Computed values

| formula | symmetry | system | functional | estimated Stokes shift of Ce³⁺ [eV] | estimated width of each of Ce³⁺'s two emission bands at 300 K [meV] |
|---|---|---|---|---|---|
| CaY(BO3)(CO3) | P2/c | site: Ca | an estimate of Ce³⁺'s light (PBEsol ΔSCF and a learned potential's force constants) | 0.25 | 207 |